CaVZnF$_{6}$ (P312, trigonal), lattice fixed to that of SrVZnF$_{6}$; PBEsol (remark: without LO-TO splitting); highest optical phonon frequency at Γ: 389 cm-1
TiNb$_{4}$S$_{8}$ (P6$_{3}$/mmc, hexagonal), double counting: fixed, bands: pbesol, kelvin: 600; PBEsol+DMFT at 600 K with a fixed double counting; magnetic-ion contribution to the states at the poorer edge of the DMFT gap (0 if there is no gap or a wide band sets it): 0.00 %
Ti$_{6}$PdSn (Pm-3, cubic); r2SCAN; Ti magnetic moment: 0.06 Bohr magnetons
Ti4WIr3 (I4/mmm); PBEsol + SOC; root mean square electron velocity on the Fermi surface: 0.34 ×10⁶ m/s; Allen–Dynes logarithmically averaged phonon energy: 15 meV; ħω̄_2: 20 meV; λ⟨ω²⟩: 180 meV²; energy below which phonons contribute 50% of the EPC constant λ: 13 meV; high-energy cut-off of the phonon spectrum: 43 meV
Y$_{8}$Ge$_{3}$PTe$_{4}$ (R-3m, rhombohedral); r2SCAN+rVV10; width of the hyperbolic region: 0.00 eV; interband ε$_{2}$ averaged over 800–2500 nm: 4.7
Ti$_{4}$Ir$_{2}$Zn$_{3}$ (C2/m, monoclinic); r2SCAN; d$_{NN}$(Zn–Zn): 2.48 Å; Ti–Ir nearest-neighbor distance: 2.55 Å; Ti–Zn nearest-neighbor distance: 2.67 Å
CaMgRh$_{2}$N$_{2}$ (Fmmm, orthorhombic); PBEsol; polycrystalline longitudinal sound velocity: 5.785 km/s; S-wave velocity of the polycrystalline material: 2.906 km/s; elastic-constant Debye temperature T$_{D}$: 401.1 K
ZrSbAs (C2/m, monoclinic); r2SCAN+rVV10; formation energy: -0.77 eV atom⁻¹
AgAs$_{2}$O$_{6}$ (C2/m, monoclinic); r2SCAN; Curie–Weiss temperature: -223 K
orthorhombic SrZnO$_{2}$(001) grown on cubic Ge(111); r2SCAN+rVV10 with HSE06 band edges; valence band offset of the film with respect to the substrate: -3.27 eV; conduction band offset of the film with respect to the substrate: -0.0816 eV
CsRe(H$_{3}$PO$_{4}$)(HPO$_{4}$)$_{2}$ (P-1, triclinic); r2SCAN; Cs 5p orbital occupancy per atom: 6.0; band center ε_5p − E$_{VBM}$ of occupied Cs states: -7.64 eV; Re 5d orbital occupancy per atom: 4.9; band center ε_5d − E$_{VBM}$ of occupied Re states: -3.63 eV; H 1s orbital occupancy per atom: 0.4; band center ε_1s − E$_{VBM}$ of occupied H states: -9.59 eV
InZr$_{4}$N$_{3}$ (P6$_{3}$/mmc, hexagonal); r2SCAN; shear modulus: 113 GPa; E-modulus: 281 GPa
SnO2-terminated BaSnO$_{3}$(001) (cubic perovskite type)–In(101) interface; r2SCAN+rVV10 with HSE06 band edges; Φ$_{Bn}$: -0.32 eV
Sr$_{5}$Ti$_{2}$N$_{6}$ (P-1, triclinic); r2SCAN; DOS effective mass m$_{d}$* of the conduction band: 0.63 m₀; conduction-band effective DOS at 300 K: 1.3e+19 per cm³; splitting between the lowest and second-lowest conduction bands: 0.84 eV; m$_{h}$*: 2.4 m₀; hole DOS effective mass: 3.5 m₀; N$_{V}$ (300 K): 1.6e+20 per cm³
MgCd$_{4}$S$_{5}$ (R3m, rhombohedral), evaluated at temperature T = 300 K; r2SCAN+rVV10; lattice thermal conductivity (κ$_{l}$) along [100]: 9.2 W/mK; lattice thermal conductivity κ$_{l}$ in the b direction: 9.2 W/mK; κ$_{lat}$ (c axis): 5.5 W/mK
Y$_{3}$Sc$_{2}$Rh$_{3}$ (Cmcm, orthorhombic); r2SCAN; ε$_{2}$^inter(0.5 eV): 59; ε$_{2}$^inter(0.75 eV): 48; ε$_{2}$^inter(1 eV): 38; ε$_{2}$^inter(1.25 eV): 32; ε$_{2}$^inter(1.5 eV): 26; ε$_{2}$^inter(2 eV): 15
NiPt$_{2}$Zn (Cmmm, orthorhombic); r2SCAN; ε$_{2}$^inter(0.5 eV): 58; ε$_{2}$^inter(0.75 eV): 47; ε$_{2}$^inter(1 eV): 38; ε$_{2}$^inter(1.25 eV): 30; ε$_{2}$^inter(1.5 eV): 26; ε$_{2}$^inter(2 eV): 20
(1 1 1) KNaMoO$_{2}$F$_{4}$ surface (P4/nmm, tetragonal), outermost layer O, subsurface MoF$_{3}$; r2SCAN; isotropic part of the surface stress tensor (positive for tension): -0.1 N/m
TaV$_{3}$Ga$_{2}$ (C2/m, monoclinic); r2SCAN; Ta 5d orbital occupancy per atom: 4.1; band center ε_5d − E$_{F}$ of occupied Ta states: -2.16 eV; V 3d orbital occupancy per atom: 3.9; band center ε_3d − E$_{F}$ of occupied V states: -1.46 eV; Ga 4s orbital occupancy per atom: 1.1; band center ε_4s − E$_{F}$ of occupied Ga states: -7.22 eV
Hf$_{3}$Pt$_{2}$SSe$_{9}$ (P3m1, trigonal), under uniaxial strain of -0.5% in the [1-100] direction; r2SCAN+rVV10; lattice constant a: 3.706 Å; c-axis length: 29.61 Å; volumetric mass density: 7.842 g/cm^3; mean NN distance: 2.584 Å; shortest Hf–neighbor distance in the first coordination shell: 2.546 Å; distance from Hf to its farthest first-shell neighbor: 2.675 Å
praseodymium metaborate (PrB$_{3}$O$_{6}$) (C2/c, monoclinic); r2SCAN; ε$_{s}$: 8.2
Sr$_{2}$Bi$_{2}$O$_{2}$Se$_{3}$ (C2/m, monoclinic); HSE06; volume per atom: 24.8 Å³/atom [experiment: Sr2Bi2O2Se3 (P21/c): volume = 24.33 Å³/atom (295 K, diffraction)]
tetragonal TlInSe2 (I4/mcm); r2SCAN+rVV10; shear modulus: 16 GPa; E-modulus: 42 GPa
Bi$_{3}$Se$_{4}$ (R-3m, rhombohedral), substitutional Mg impurity at the Bi site (site 1 of 2), substitution level 1/12; r2SCAN+D3(BJ)-ATM; electronic density of states near the Fermi level (within about 0.4 eV): 0.361 states/eV per atom